DFT results

We ran r²SCAN on orthorhombic V3HfN2 (space group Amm2) and found that its calculated density is 8.491 g/cc, its mean NN distance is 2.004 Å, its cell parameter a is 2.974 Å, its lattice parameter b is 6.598 Å, its unit-cell edge length c is 7.163 Å and its mean V-site bond distance (CN = 3) is 1.995 Å.
When potassium substituting for barium in orthorhombic barium zinc fluoride (space group Cmc21) is calculated with DD-RSH-CAM (remark: further charges may be stable), the acceptor ionization energy (0/−1) is 2.38 eV and the (0/−1) thermodynamic transition level below the conduction band edge is 8.80 eV.
When tetragonal Sc2BaP2 (space group I4/mmm) is calculated with r2SCAN+rVV10, the unscreened plasma frequency is 1.56 eV, the Fermi-surface rms average of vF is 2.36 ×10⁵ m/s, the ρ0λ product is 54.9 ×10⁻¹⁶ Ω m², the minimum plasma frequency is 0.96 eV, the maximum plasma frequency is 1.79 eV and the ρλ along the most favorable axis is 44.5 ×10⁻¹⁶ Ω m².
When orthorhombic PtSrO3 (space group Cmcm) is calculated with HSE, the cell volume per atom is 12.3 Å^3/atom.
When the (1 0 1) face of β-silver cadmium iodide (space group I-42m) (5.7 Å film) is calculated with r²SCAN, the E_surf is 0.10 J/m^2.
We ran HSE06+SOC on tetragonal ordered Mg0.5Hg0.5SnP2 (space group I-4) and found that its intrinsic carrier concentration ni at T = 900 K is 6e+15 cm⁻³.
We ran r2SCAN+U+rVV10 on triclinic manganese(II) hexafluoroarsenate (space group P-1) and found that its formation energy per atom is -2.44 eV/atom.
When triclinic Ag2PdS2O8 (space group P-1) is calculated with r²SCAN, the average electron effective mass is 7.40 m_e.
We ran r²SCAN on orthorhombic Mo3W4Ta (space group Pmmm) and found that its elastic constant C44 is 159 GPa, its elastic constant C55 is 119 GPa and its elastic constant C66 is 122 GPa.
When monoclinic arsenic monosulfide (space group C2/m) is calculated with DFT-LDA, the calculated electronic band gap is 0.00 eV. Measurements on AsS (realgar, P21/c) find a band gap of 2.5 eV.
When triclinic C32H28Br2N8O2 (space group P-1) is calculated with r2SCAN+rVV10, the closest H–O contact distance is 1.06 Å, the closest C–H contact distance is 1.08 Å, the closest C–N contact distance is 1.16 Å, the closest C–C contact distance is 1.36 Å and the closest C–Br contact distance is 1.90 Å.
When trigonal Pu2LiBr6 (space group P-31m) is calculated with r2SCAN+rVV10, the magnetization is 0.44 T and the P(EF) is 100 %.
When cubic Co7Rh (space group Fm-3m) is calculated with HSE (remark: doubtful: the run may have ended in a false, metastable or unconverged electronic or spin state), the electronic DOS in a window of about ±0.2 eV centered on the Fermi energy is 0.436 states/eV per atom, the spin polarization P close to the Fermi level is -51.53 % and the largest single-site spin moment (m_max) is 2.080 μ_B.
We ran r2SCAN+U shifted to the HSE06 gap on orthorhombic MnNa2Cl4 (space group Pbam) and found that its n (E ∥ a, λ = 589 nm) is 1.70, its n (E ∥ b, λ = 589 nm) is 1.71 and its refractive index nc at 589 nm is 1.71.
When rhombohedral Al3ZnCa2 (space group R-3m) is calculated with MACE-MPA-0 (machine-learned potential), the elastic modulus C44 is 35.29 GPa, the Poisson's ratio (Hill) is 0.214, the longitudinal acoustic velocity (polycrystalline average) is 5.962 km/s, the polycrystalline transverse sound velocity is 3.596 km/s and the Debye characteristic temperature from elastic data is 430.2 K.
We ran r2SCAN+rVV10 on C8H5KO4 (space group Pca21) and found that its lattice vibrational free energy at 50 K is 180 meV/atom, its lattice vibrational free energy at 100 K is 178 meV/atom, its lattice vibrational free energy at 200 K is 172 meV/atom, its lattice vibrational free energy at 298 K is 161 meV/atom, its lattice vibrational free energy at 600 K is 106 meV/atom and its lattice vibrational free energy at 1000 K is -5 meV/atom.
When tetragonal PbGe3 (space group I-42d) (on the lattice of SnGe3) is calculated with r²SCAN, the min. optical phonon freq. at Γ (imag. as negative) is 41.71 1/cm.
We ran OFR2 on monoclinic ordered BeZn0.5Cd0.5Se2 (space group Pc) and found that its average electron effective mass is 0.18 m_e.
We ran r²SCAN on Ca2AlTaO6 (space group P21/c) and found that its shear modulus of elasticity is 113 GPa, its E is 283 GPa, its Poisson's ratio is 0.25, its calculated density is 5.76 g/cc, its bulk modulus −V(∂P/∂V) is 192 GPa and its universal anisotropy index A^U is 0.07.
We ran HSE on K4Ag2Au2SeS3 (space group Imm2) and found that its hole effective mass mh* harmonically averaged over directions is 0.304 m_e and its energy of mixing ΔE_mix (reference states: K2AgAuS2 and K2AgAuSe2, both in space group P-6m2) is 3.842 meV/atom.
When Sr2AgO3 (space group Cmcm) is calculated with r²SCAN, the calculated Kane energy at the minimum direct band gap is 0.52 eV.
When the (0 1 0) face of orthorhombic Ba3O2Te (space group Cmcm) is calculated with RPBE, the ΔE_H (RPBE) is 1.57 eV.
We ran r2SCAN+rVV10 on orthorhombic ZnBa2TeSe5 (space group Cmc21) and found that its energy above the ground-state hull is 38 meV/atom, its E_coh per atom is 3.72 eV/atom, its calculated density is 5.54 g/cc and its ΔEf with SOC is -1.253 eV/atom.
When tetragonal BeSiS3 (space group P42/mnm) (temperature: 300) is calculated with Boltzmann equation in r2SCAN, the average frequency-normalised phonon linewidth at 300 K (Boltzmann transport, r2SCAN) is 0.54 % and the relative coherence contribution to the lattice thermal conductivity at 300 K (BTE, r2SCAN) is 1.50 %.
When a sheet of HfSTe (space group P2/m) (4 layers) is calculated with r2SCAN+rVV10, the cleavage energy is 0.32 J/m^2.
When monoclinic lead sesquioxide (space group P21/c) (at 600 K) is calculated with r²SCAN, the cutoff frequency for 50% of the phonon heat transport is 35 1/cm and the cutoff frequency for 90% of the phonon heat transport is 282 1/cm.
We ran r²SCAN on Heusler SnMnRh2 and found that its cell volume per atom is 15.3 Å^3/atom. When it is measured, the volume is 15.27 Å³/atom (diffraction).
When CsInS2 (space group C2/c) is calculated with r2SCAN+rVV10, the formation energy per atom is -1.21 eV/atom.
When a neutral zinc vacancy defect (next to 6 Ag, 2 Al and 4 Zn) in monoclinic Al2Zn4Ag3 (space group C2/m) (36-atom cell) is calculated with r²SCAN, the average outward relaxation of the first-neighbor shell around the defect is -0.019 Å and the maximum host-atom displacement is 0.096 Å.
When monoclinic PtFeCl6 (space group C2/c) is calculated with HSE, the calculated smallest direct band-gap energy Eg,dir is 2.14 eV and the calculated band gap with SOC is 2.18 eV.
When tetragonal AlZn3Sr2Si4 (space group P-4m2) is calculated with r²SCAN, the closest Zn–Si contact distance is 2.47 Å, the closest Al–Si contact distance is 2.57 Å and the closest Sr–Zn contact distance is 3.28 Å.
When Sc2(SeO3)3·3H2O (space group R3c) is calculated with r²SCAN, the energy above the ground-state hull is 0.0 meV/atom, the E_coh per atom is 4.36 eV/atom and the calculated density is 3.11 g/cc.